r2SCAN+rVV10 predicts that Mg2ZnTe3 (Cc, monoclinic) (T = 300 K) has a phonon thermal conductivity of 10 W/m·K, a monoisotopic lattice thermal conductivity of 10 W/m·K, a lattice thermal conductivity of a polycrystal with 100 nm grains of 3.9 W/m·K, a lattice thermal diffusivity (D_lat) of 8.0 mm²/s, a C_V of 1.24 MJ/(m³ K) and a heat-capacity-weighted anharmonic linewidth (% of frequency) of 0.96.

r²SCAN gives NaZr2V3O12 (R-3c, rhombohedral) a NN V–O separation of 1.70 angstrom, a NN Zr–O separation of 2.07 angstrom and a NN Na–O separation of 2.52 angstrom.

r2SCAN+rVV10 shifted to the HSE06 gap predicts that C2H20CuLi2N6O22P6 (P-1, triclinic) has a refractive index for 589 nm light polarised at an angle of 28° to the a-axis of 1.47, a refractive index n for 589 nm light polarised at 15° to the c axis of 1.54 and a n(589 nm) at 25° from the b axis of 1.55.

r2SCAN+rVV10 with HSE06 band edges gives Ta2O5(110) covered by Pt(001) an n-type SBH of 2.28 eV. Experiment gives Pt on Ta2O5 a Schottky barrier for electrons of 0.7 eV (film, in Pt/Ta2O5/HfO2-x/Ti memristor stack).

r2SCAN with HSE06's shift gives amorphous Ta50Zr50 oxide (remark: a learned potential made the glass) a theoretical band gap energy by the Tauc method of 4.815 eV and a refractive index (633 nm) of 2.170.

r²SCAN predicts that the ScRh2Al (110) surface (Fm-3m, cubic) (ScRh2Al-terminated, with ScRh2Al beneath) has a work function φ of 4.18 eV.

r²SCAN predicts that TiTaMnRu (F-43m, cubic) has an average partial charge on titanium by Bader partitioning of 1.40 e, an average partial charge on tantalum by Bader partitioning of 0.91 e, an average partial charge on manganese by Bader partitioning of -0.60 e and an average partial charge on ruthenium by Bader partitioning of -1.71 e.

r²SCAN predicts that ScCo3GeC (P6/mmm) has an incompressibility of 211 GPa.

r2SCAN+SOC gives free holes in Y4Al4O11 (Pm, monoclinic) a largest ratio of power factor to scattering time at 300 K of 5.0 ×10¹⁰ W/(m K² s), a largest ratio of power factor to scattering time at 600 K of 11 ×10¹⁰ W/(m K² s) and a largest ratio of power factor to scattering time at 900 K of 15 ×10¹⁰ W/(m K² s).

r²SCAN predicts that Y4PdSi3 (Pmm2, orthorhombic) has an yttrium 4d density of states at the Fermi energy per eV per yttrium atom of 0.69, a palladium 4d density of states at the Fermi energy per eV per palladium atom of 0.16 and a silicon 3p density of states at the Fermi energy per eV per silicon atom of 0.22.

GGA-PBEsol predicts that In5N2As2Sb (R3m) has a lowest optical phonon frequency at Γ (imaginary shown as negative) of 22.60 cm^-1.

r²SCAN gives Ti3NbFe (C2/m, monoclinic) a NN Ti–Fe separation of 2.48 angstrom, a NN Fe–Fe separation of 2.49 angstrom and a NN Ti–Nb separation of 2.77 angstrom.

r2SCAN+rVV10 predicts that Zr3Te2 (I4/mmm, tetragonal) has a DOS within ~0.2 eV of E_F of 0.420 states/eV per atom.

HSE gives Na2CuF4 (P21/c) an average volume per atom of 12.4 Å^3/atom. As measured, it has a volume of 12.26 Å³/atom (diffraction).

vdW-DF-cx predicts that Y2O2Te (I4/mmm, tetragonal) (+1% isotropic strain within the (110) plane) has a hole eff. mass (directional harmonic avg.) of 0.420 m_0, an E_strain of 1.832 meV per atom and a direction-averaged in-plane stress σ_ip (positive for tension) of 1.717 GPa.

r²SCAN gives TmAlGe (Cmcm, orthorhombic) a wavelength of the reflectance dip of 520 nm and a reflectance R(λ_dip) of 50 %.